compound & space group & system & measured & theory & E$_{form}$ [eV/atom] \\
\hline
sodium trititanate & P2$_{1}$/m & - & formation enthalpy -3482 kJ/mol (298 K, Kubaschewski's thermochemical tables) & vdW-DF2 & -3.08 \\
TaAu & P4/mmm & 3 + 3 superlattice & - & rMS-RPBEl & -0.14 \\